When InBiSe₂ (P6₃/mmc, #194) is calculated with r²SCAN+rVV10, the K0 is 41 GPa.
We ran r2SCAN on FeMo₂Ti₈ (C2/m, #12) and found that its Ti 3d contribution to N(EF) in states per eV per Ti atom is 0.91, its Mo 4d contribution to N(EF) in states per eV per Mo atom is 0.45 and its Fe 3d contribution to N(EF) in states per eV per Fe atom is 0.46.
We ran r²SCAN+SOC on electrons in Ba2La3Si3O12F (P63/m) (remark: The electrons are so heavy that they may hop rather than move in bands, which the calculation assumes) and found that its maximum power factor per unit relaxation time (PF/τ) at 300 K is 0.72 ×10¹⁰ W/(m K² s), its maximum power factor per unit relaxation time (PF/τ) at 600 K is 0.93 ×10¹⁰ W/(m K² s) and its maximum power factor per unit relaxation time (PF/τ) at 900 K is 0.84 ×10¹⁰ W/(m K² s).
When Ir₂CaSr₃O₉(0 0 1) surface (P2₁/c, #14) (outermost layer O, subsurface O and Sr₂Ca₂) is calculated with r2SCAN, the workfunction is 2.80 eV.
We ran r2SCAN on Yb₃H₈ (P3̄1m, #162) and found that its V/N is 9.3 A^3/atom. When it is measured, the volume is 9.50 Å³/atom (diffraction).
When Ag₂CoLa₃ (Cmmm, #65) is calculated with r2SCAN, the resistivity × MFP, worst axis is 22.7 ×10⁻¹⁶ Ω m².
We ran r2SCAN on ZnAgCdPt (P4mm, #99) (remark: doubtful) and found that its average Fermi velocity is 8.745 10⁵ m/s.
We ran r2SCAN on RaPbSi2O6 (Cmcm) and found that its electron effective mass along a is 0.62 m0, its me*[001] is 0.74 m0 and its electron effective mass along [010] is 1.4 m0.
When Mg₂PbCl₆ (P3̄1m, #162) is calculated with r²SCAN+rVV10, the principal EFG component Vzz at the Cl site is -7.11 ×10²¹ V/m², the Cl quadrupolar asymmetry parameter ηQ is 0.58, the absolute value of eQV_zz/h at the chlorine nucleus is 14.0 MHz and the maximum chlorine nuclear quadrupole resonance (NQR) frequency is 7.40 MHz.
We ran BEEF-vdW on Cd₄RbP₂As (R3̄m, #166) (+1.5% (0001) biaxial strain) and found that its E(ε) − E(0) is 2.788 meV per atom and its mean biaxial stress (tension positive) is 1.230 GPa.
We ran r2SCAN on ordered Ag₂Te₀.₅Se₀.₅ (Amm2, #38) and found that its absorptive part of the interband relative permittivity at 0.5 eV is 5.6, its absorptive part of the interband relative permittivity at 0.75 eV is 5.5, its absorptive part of the interband relative permittivity at 1 eV is 5.8, its absorptive part of the interband relative permittivity at 1.25 eV is 8.8, its absorptive part of the interband relative permittivity at 1.5 eV is 10 and its absorptive part of the interband relative permittivity at 2 eV is 7.4.
We ran r²SCAN+U on TiCu₂O₃ (C2/m, #12) and found that its K0 is 147 GPa.
When Zn₃Au₄Cr (R3̄m, #166) is calculated with r2SCAN, the DOS at the Fermi level (SOC included) is 0.28 per eV per atom.
When C8H6BrNS2 (P21) is calculated with r²SCAN+rVV10, the principal EFG component Vzz at the N site is -7.26 ×10²¹ V/m², the N quadrupolar asymmetry parameter ηQ is 0.30, the absolute value of eQV_zz/h at the nitrogen nucleus is 3.59 MHz, the maximum nitrogen nuclear quadrupole resonance (NQR) frequency is 2.96 MHz, the principal EFG component Vzz at the Br site is 73.4 ×10²¹ V/m² and the Br quadrupolar asymmetry parameter ηQ is 0.08.
When IrRh₆Fe (P4/mmm, #123) is calculated with r2SCAN, the maximum spin moment within an atomic sphere is 3.37 μB.
When Rb₃SO₄F (P4̄3m, #215) is calculated with SevenNet-l3i5 (machine-learned potential), the K0 is 26 GPa.
We ran r²SCAN+rVV10 on TiN(100) [Fm3̄m] on a ZnGa₂O₄(100) [Fd3̄m] substrate and found that its shortest nearest-neighbour distance across the interface is 1.74 angstrom.
When W2CoIr (P4/mmm) is calculated with r2SCAN, the E_f is -0.05 eV atom⁻¹.
When C4H8CuF2N2O2 (P21/c) is calculated with r²SCAN+rVV10, the F_vib including zero-point energy at 50 K is 194 meV per atom, the F_vib including zero-point energy at 100 K is 193 meV per atom, the F_vib including zero-point energy at 200 K is 186 meV per atom, the F_vib including zero-point energy at 298 K is 175 meV per atom, the F_vib including zero-point energy at 600 K is 119 meV per atom and the F_vib including zero-point energy at 1000 K is 7 meV per atom.
When InCa₂N (Cmcm, #63) is calculated with HSE06+SOC, the Seebeck coefficient Sa of the undoped material at 300 K is 15 uV/K, the Seebeck coefficient Sa of the undoped material at 600 K is 17 uV/K and the Seebeck coefficient Sa of the undoped material at 900 K is 14 uV/K.
We ran r²SCAN+U on SrFeTe₂O₆ (C2/c, #15) and found that its number of 3d electrons per iron atom in filled states is 6.2, its band center ε_3d − E_VBM of occupied Fe states is -3.33 eV, its number of 5s electrons per tellurium atom in filled states is 1.3, its band center ε_5s − E_VBM of occupied Te states is -9.38 eV, its number of 5p electrons per tellurium atom in filled states is 2.0 and its band center ε_5p − E_VBM of occupied Te states is -5.35 eV.
When Te substituting for Ta in a-Ta₀.₂₈₅₇O₀.₇₁₄₃ (average over sites) is calculated with HSE06 (remark: this method failed its lab check; a learned potential made the glass), the transition level ε(1+/0) measured from the VBM is 3.12 eV, the transition level ε(1+/0) measured down from the CBM is 1.76 eV, the transition level ε(0/1-) measured from the VBM is 1.86 eV, the transition level ε(0/1-) measured down from the CBM is 3.02 eV, the transition level ε(1+/1-) measured from the VBM is 2.49 eV and the transition level ε(1+/1-) measured down from the CBM is 2.39 eV.
We ran r²SCAN with HSE06 band edges on S vacancy in MgZn3S4 (I-42m) and found that its luminescence band width at 300 K for capture of an electron by the defect with charge +1 is 0.57 eV.
We ran r2SCAN on ErPS(0 0 1) surface (Pnma, #62) (outermost layer 2 S, subsurface Er) and found that its outward shift δz of outer S atoms with respect to mid-slab is 0.08 angstrom.